Calculated properties

| compound | space group | system | method | result | observed |
|---|---|---|---|---|---|
| elpasolite Cs2NaBiF6 | Fm-3m | - | HSE06 hybrid DFT | calculated lowest direct band-gap energy E_dir 6.695 eV | - |
| ordered In0.5Ga0.5Te | - | 2D sheet, bilayer, 180° twist, Te on top of In | rev-vdW-DF2 | binding energy per unit area between the two layers 0.240 J/m^2 | - |
| Tl2C2O4 | P2_1/c | - | r2SCAN+rVV10 | energy barrier for interlayer sliding 8.61 meV Å⁻²; barrier height for layer gliding (at the higher-barrier gap where there are two) 8.61 meV Å⁻² | - |
| NbRhSb | P63mc | - | r2SCAN meta-GGA | crystallographic density Dx 9.00 g/cc; crystal binding energy relative to isolated atoms 5.26 eV/atom; electronic density of states at the Fermi level N(EF) 0.44 per eV per atom | - |
| W | - | - | GGA-PBE | density of states N(E) averaged over approximately EF ± 0.4 eV 0.480 states/eV per atom | - |
| GdLuCu2Se4 (gadolinium lutetium copper selenide) | Pc | - | r2SCAN+rVV10 | volume 20.6 Å^3/atom | - |
| NaLi2 intermetallic | Fd-3m | - | r2SCAN meta-GGA | calculated band gap 0.00 eV | - |
| Ca3FeN3 (calcium iron nitride) | P6_3/m | ε_biax = +1% in the (0001) plane | revPBE | magnetization M 0.00 μB/atom | - |
| chalcopyrite CuGaSe2 | I-42d | - | GGA-PBEsol | E_f -0.46 eV/atom | formation enthalpy -316.6 kJ/mol |
| C15 Pt2La | Fd-3m | - | DFT-LDA | volume 19.0 Å^3/atom | volume 19.63 Å³/atom (diffraction) |
| LiFePO4 | I-4 | spins alternating (101) planes | GGA-PBEsol | maximum site-projected spin moment 3.462 μB; energy relative to the ferromagnetically initialized state -6.45 meV per Fe atom | LiFePO4 (olivine, orthorhombic, Pnma): ordered moment 4.09 μB (for Fe, quoted from earlier work) |
| GaGe2Te | R3m | - | mBJ | calculated minimum direct gap minus fundamental gap with the modified Becke–Johnson potential 0.00 eV | - |
| Cd(OH)Cl | P6_3mc | - | r2SCAN+rVV10 | crystallographic density Dx 4.65 g/cc; energy above the convex hull of competing phases -36 meV per atom; crystal binding energy relative to isolated atoms 3.29 eV/atom | - |
| NaBa2CaH7 | P1 | - | r2SCAN meta-GGA | volume 16.8 Å^3/atom | - |
| gamma-TaNO | - | - | GGA-PBEsol | volume 13.4 Å^3/atom | volume 13.51 Å³/atom (diffraction) |
| HfCoP | Pnma | - | GGA-PBE | magnetization M 0.00 μB/atom | - |
| ZnAl intermetallic | Fd-3m | - | PET-OMat-S (machine-learned potential) | lowest zone-centre optic mode frequency (negative when imaginary) 82.53 cm-1 | - |
| vacancy-ordered double perovskite Cs2PtBr6 | - | - | GGA-PBEsol | calculated band gap 1.25 eV | optical gap 1.88 eV (powder) |
| K3CuAu2As2 (potassium copper gold arsenide) | C2/m | gap: HSE06, wavelength: 589, thickness: 500 | an independent-particle absorption spectrum (r2SCAN, shifted to HSE06's gap) | calculated optical absorption edge minus bandgap 0.13 eV; 589 nm refractive index 3.59; optical anisotropy Δn (589 nm) 1.075 | - |
| MgPt | P4/mmm | no spin | r2SCAN meta-GGA | crystallographic density Dx 11.79 g/cc; crystal binding energy relative to isolated atoms 4.61 eV/atom; electronic density of states at the Fermi level N(EF) 0.20 per eV per atom | - |
| NbP3O10 | P2_1/c | - | r2SCAN meta-GGA | crystallographic density Dx 2.75 g/cc; energy above the convex hull of competing phases 22 meV per atom; crystal binding energy relative to isolated atoms 5.61 eV/atom | - |
| pyrite-type RuS2 | - | - | GGA-PBE | volume 15.0 Å^3/atom | volume 14.72 Å³/atom (diffraction) |
| Ga3Al3As2Sb4 | Cm | - | GGA-PBEsol | electron band mass 0.12 m_0 | - |
| 1T-HfS2 | P-3m1 | sheet, 2 layers | MACE-MPA-0+D3(BJ) (machine-learned potential) | cleavage energy 0.36 J/m^2 | - |
| Ba2InSbO6 | Fm-3m | - | G0W0 from r2SCAN (with r2SCAN's spin-orbit coupling added) | calculated direct bandgap Eg,dir (G0W0 with SOC) 3.08 eV; calculated direct QP gap minus fundamental QP gap (G_0W_0, SOC included) 0.00 eV | - |
| TiMoN2 (titanium molybdenum nitride) | Imm2 | ε_biax = -1.6% in the (001) plane | PET-MAD-S 1.6 (machine-learned potential) | volume 9.6 Å^3/atom | - |
| Y2SnSbTe2 | P-4m2 | - | r2SCAN meta-GGA | volume 28.2 Å^3/atom | - |
| TlBa2PbO6 (thallium barium lead oxide) | R-3 | - | r2SCAN meta-GGA | bandwidth of hyperbolic dispersion 0.00 eV; C*ab 11; lightness index L* 42; CIELAB red–green component 9; CIELAB b* 6; smallest principal plasma frequency ħω_p 2.52 eV | - |
| Sm2Bi4O9 (samarium bismuth oxide) | P2 | element: O, temperature: 800, vacancies: 2 | PET-OMat corrected by r2SCAN, by classical dynamics | base-10 logarithm of the oxygen tracer diffusivity D* (or its upper bound) at 800 K and 2% vacancies on the O sublattice, by MD using a DFT-corrected machine-learning potential -6.26 cm²/s; log σ_ion (or upper bound) for O from DFT-corrected MLIP MD at T = 800 K and 2% O-site vacancy concentration -0.73 S/cm; activation energy of oxygen self-diffusion with 2% vacancies on the oxygen sublattice from molecular dynamics with a DFT-corrected interatomic potential 0.45 eV | - |
| Cd6Se5Br2 | I-4m2 | - | HSE06 hybrid DFT | calculated Eg^dir 1.85 eV | - |
| Na2Ta4O11 | R-3c | - | r2SCAN meta-GGA | crystallographic density Dx 7.69 g/cc; crystal binding energy relative to isolated atoms 6.83 eV/atom | density 7.706 g/cm³ (natrotantite, calculated from X-ray cell) |
| LiBSiO4 | I-4 | P = 15 GPa | GGA-PBEsol | lowest zone-centre optic mode frequency (negative when imaginary) 283.2 cm-1; direction-averaged lattice contribution to the thermal conductivity at 300 K 36.71 W m-1 K-1; 300 K lattice thermal conductivity (LTC) transverse to the c axis 36.12 W m-1 K-1; lattice thermal conductivity in the c direction at 300 K 37.87 W m-1 K-1; isotopically pure lattice thermal conductivity κ_pure at 300 K, averaged over x, y and z 37.34 W m-1 K-1 | - |